Formula	Space group	Method	Atomic volume [Å³/atom]	measured
MnTa₃	P4/mmm	r²SCAN	16	-
chalcopyrite CuBSe2	I-42d	MACE-MPA-0 (machine-learned potential)	18	-
Sn2PtSe6	R-3	r2SCAN+rVV10	25	-
SnGeSi6	Pm	r²SCAN	22	-
Au₂InY	P6₃/mmc	r²SCAN	22	Au2InY (Fm-3m): volume 20.58 Å³/atom (diffraction)
CO2	I-4m2	r²SCAN	8	CO2 (Pa-3): volume 14.82 Å³/atom (150 K, diffraction)
ReB₃ (rhenium triboride)	R3̄m	PET-MAD-S 1.6 (machine-learned potential)	9	-
AuEuGa	Pnma	r²SCAN	22	-